First-principles data

Q: What does r2SCAN give for a (1-10) slab of SrRuF6 (P-1, triclinic) (top layer F, then F and F)?
A: The specific surface energy is 0.24 J/m^2.

Task: estimate the HISS+SOC result for Cd2Zr3O8 (C2/m) (-1.6% uniaxial strain along [001]).
Answer: theoretical VBM–CBM gap 5.77 eV

Q: What does LDA give for a neutral S vacancy (next to 1 Hf and 2 V) in a sheet of HfVS2Se2 (36-atom cell, from the pure elements) (remark: doubtful: it includes the strain energy of another functional's geometry)?
A: The formation energy E_f is 1.81 eV.

Task: estimate the PET-OMat-S (machine-learned potential) result for LiTi2As3 (P-4m2, tetragonal).
Answer: E_f -0.61 eV/atom

Experiment gives HfSe2 (P-3m1) a smallest direct gap of 2.02 eV (1T, reflectivity) and a band gap of 1.1 eV.
Q: What does HSE06 give for 1T-hafnium(IV) selenide (P-3m1, trigonal)?
A: The theoretical lowest direct bandgap is 2.25 eV, the theoretical band gap in the presence of spin-orbit coupling is 0.96 eV and the theoretical smallest same-k valence-to-conduction gap with SOC is 1.99 eV.

Q: What does optPBE-vdW give for a (101) slab of Sr5AgZn4 (P4/mmm, tetragonal) (film 7.5 angstroms in thickness) (remark: doubtful: it includes the strain energy of another functional's geometry)?
A: The specific surface energy is 0.72 J/m^2.

Task: estimate the r²SCAN+U result for Rb2NaMoF6 (Fm-3m).
Answer: second-order elastic constant C11 91.9 GPa, second-order elastic constant C12 23.1 GPa and second-order elastic constant C44 20.9 GPa

Task: estimate the r²SCAN+rVV10 result for Ca11Cu4In9 (Cmmm).
Answer: magnetization M 0.00 Bohr magnetons per atom

Task: estimate the r²SCAN with HSE06 band edges result for Sc vacancy in Au3ScO6 (P-1) (in equilibrium with the phases into which the crystal would decompose).
Answer: defect formation energy of the -3 charge state for EF at the valence band edge 7.92 eV

Task: estimate the r2SCAN result for Sr2Ca(BO3)2 (C2/m).
Answer: cv at 298 K 0.569 J/g·K

Task: estimate the r2SCAN result for Li2BaSiO4 (barium lithium orthosilicate) (P6_3cm, hexagonal) (300 K).
Answer: κL along a 1.3 W m⁻¹ K⁻¹, lattice thermal conductivity along [010] 1.3 W m⁻¹ K⁻¹ and κ_lat (c axis) 1.0 W m⁻¹ K⁻¹

Q: What does r²SCAN+rVV10 give for Sr3Ce2HfP6 (C2/m, monoclinic)?
A: The closest Hf–P contact distance is 2.70 Å, the closest Ce–P contact distance is 2.84 Å and the closest Sr–P contact distance is 3.04 Å.

Q: What does HSE06 give for a neutral nickel interstitial in NiCuTe (F-43m, cubic) (supercell size: 24 atoms, reference: pure elements) (remark: doubtful: it includes the strain energy of another functional's geometry)?
A: The formation energy E_f is 0.39 eV.

Q: What does r²SCAN+rVV10 give for CoVSe3 (Ama2, orthorhombic)?
A: The density of states effective mass of holes is 4.1 m₀, the VB effective density of states at room temperature is 2.1e+20 cm⁻³ and the E(VB) − E(VB−1) in the spin channel of the valence-band maximum is 0.04 eV.

Task: estimate the r2SCAN result for Rb6SnF12 (R-3, rhombohedral).
Answer: ρλ product along the least favorable axis 350 ×10⁻¹⁶ Ω m² and degree of transport spin polarisation -100 %

Q: What does r2SCAN give for Ba2RuO6 (P2_1/c, monoclinic)?
A: The theoretical VBM–CBM gap is 0.00 eV.

Q: What does r2SCAN give for YGa2 (P6/mmm, hexagonal)?
A: The TCR at room temperature is 0.35 % per K, the specific electrical resistance at 77 K is 5.6 μΩ cm, the 8 nm wire resistivity at room temperature along the best of three axes is 38 μΩ cm, the current-weighted electron mean free path at room temperature is 6.1 nm, the Drude momentum relaxation time at room temperature is 7.6 fs and the electronic contribution to the thermal conductivity at room temperature (Wiedemann–Franz law) is 26 W m⁻¹ K⁻¹.

Q: What does HSE06 give for TaFePtPd (I-4m2, tetragonal) (ε_biax = +2% in the (001) plane)?
A: The lowest zone-center optical phonon frequency (negative if imaginary) is 71.87 cm-1.

Task: estimate the r2SCAN result for Sc2TiAl (P3m1).
Answer: E_f -0.26 eV/atom

Task: estimate the r²SCAN+rVV10 result for Rb2TlTaS4 (I-4, tetragonal).
Answer: E_f -1.18 eV/atom

Task: estimate the r²SCAN+rVV10 result for Y6PtTe3S2 (C2/m) (remark: metallic, and in good metals electrons carry most of the heat).
Answer: ratio of bulk modulus to shear modulus 1.59, P-wave velocity VP 4.41 km/s, shear sound velocity 2.58 km/s, mean sound velocity vm 2.86 km/s, θD 288 K and minimum lattice thermal conductivity 0.61 W m⁻¹ K⁻¹

Q: What does r2SCAN give for Ca3NiC4 (C2/m, monoclinic)?
A: The average QTAIM charge of Ca is 1.41 e, the average QTAIM charge of Ni is -0.33 e and the average QTAIM charge of C is -0.97 e.

Task: estimate the r2SCAN result for AsInPbCl6 (P312) (on the lattice of ScInPbCl6).
Answer: directional harmonic mean hole mass ⟨1/mh*⟩⁻¹ 0.597 m₀

Q: What does r²SCAN and r²SCAN+rVV10 give for BaGaAlSe4 (P4/nbm, tetragonal)?
A: The static dielectric constant is 8.6.